Computed values

## Sc3Pt4Zn (space group P4/mmm)
r2SCAN results
density: 12.14 g/cm3
signed distance to the hull of all other phases (positive above): 27 meV atom⁻¹
atomization energy per atom: 5.69 eV atom⁻¹
density of states at the Fermi energy: 0.40 per eV per atom

## Cu<sub>2</sub>Si<sub>2</sub>Zr (space group Cmcm)
r2SCAN results
density: 6.22 g/cm3
signed distance to the hull of all other phases (positive above): 90 meV atom⁻¹
atomization energy per atom: 4.97 eV atom⁻¹
density of states at the Fermi energy: 0.30 per eV per atom

## PuRu2 (space group Fd-3m)
r2SCAN results
density: 13.9 g/cm3
measured: density = 14.06 g/cm³ (Cu2Mg type, from X-ray cell)

## Ga<sub>2</sub>Sc<sub>5</sub>Te<sub>2</sub> (space group Cmce)
r2SCAN results
density: 5.14 g/cm3
atomization energy per atom: 4.36 eV atom⁻¹
density of states at the Fermi energy: 0.422 per eV per atom

## Cs3Nb2SbO6F6 (space group P2/c)
r2SCAN results
density: 5.07 g/cm3
signed distance to the hull of all other phases (positive above): -3 meV atom⁻¹
atomization energy per atom: 5.05 eV atom⁻¹

## B<sub>2</sub>Co<sub>13</sub>Y<sub>3</sub> (space group P6/mmm)
r2SCAN results
density: 7.60 g/cm3
signed distance to the hull of all other phases (positive above): 52 meV atom⁻¹
atomization energy per atom: 4.95 eV atom⁻¹
density of states at the Fermi energy: 0.91 per eV per atom

## GeTa<sub>2</sub> (space group Pnma)
r²SCAN+rVV10 results
density: 14.38 g/cm3
signed distance to the hull of all other phases (positive above): 8 meV atom⁻¹
atomization energy per atom: 7.32 eV atom⁻¹
density of states at the Fermi energy: 0.33 per eV per atom

## Sb<sub>3</sub>SnSrY (space group P-3m1)
r2SCAN results
density: 5.73 g/cm3
signed distance to the hull of all other phases (positive above): 101 meV atom⁻¹
atomization energy per atom: 3.58 eV atom⁻¹
density of states at the Fermi energy: 0.39 per eV per atom

## HfNi<sub>3</sub>O<sub>5</sub> (space group Cmcm)
r²SCAN+U results
density: 8.19 g/cm3

## clinopyroxene zinc metasilicate (space group C2/c)
r²SCAN+rVV10 results
density: 4.32 g/cm3
signed distance to the hull of all other phases (positive above): 14 meV atom⁻¹
atomization energy per atom: 5.51 eV atom⁻¹
measured: ZnSiO3 (ilmenite, R-3): density = 5.253 g/cm³ (X-ray density, powder X-ray diffraction)

## Ga<sub>3</sub>InSe<sub>5</sub> (space group P1)
r²SCAN+rVV10 results
density: 4.98 g/cm3
signed distance to the hull of all other phases (positive above): 36 meV atom⁻¹
atomization energy per atom: 3.46 eV atom⁻¹

## ClCsF<sub>6</sub> (space group R-3m)
r2SCAN results
density: 3.268 g/cm3
average nearest-neighbor distance ⟨d<sub>NN</sub>⟩: 1.976 Å
shortest Cl nearest-neighbour distance: 1.796 Å
distance from chlorine to the furthest atom in its first coordination sphere: 1.796 Å

## CaC2 (space group P2/m)
r2SCAN results
density: 2.12 g/cm3
signed distance to the hull of all other phases (positive above): 189 meV atom⁻¹
atomization energy per atom: 5.81 eV atom⁻¹
measured: CaC2 (C11 tetragonal, I4/mmm): density = 2.22 g/cm³

## melt-quenched amorphous 68.4SiO<sub>2</sub>-31.6La<sub>2</sub>O<sub>3</sub> (mol%)
a learned potential results
density: 4.467 g/cm3
atomic number density ρ<sub>0</sub>: 67.837 atoms/nm³
average cation coordination number: 5.615

## KS<sub>2</sub>Sc (space group R-3m)
r2SCAN results
density: 2.668 g/cm3
average nearest-neighbor distance ⟨d<sub>NN</sub>⟩: 2.749 Å
lattice parameter a: 3.831 Å
lattice parameter c: 21.77 Å
average K-site bond length (6 nearest neighbors): 3.138 Å
measured: a = 3.811 Å (single crystal, single-crystal X-ray diffraction)

## NbO<sub>2</sub>F (niobium dioxyfluoride) (space group Cc), without spin polarization
r²SCAN+U+rVV10 results
density: 4.31 g/cm3
measured: NbO2F (cubic, Pm-3m): density = 4 g/cm³ (298 K)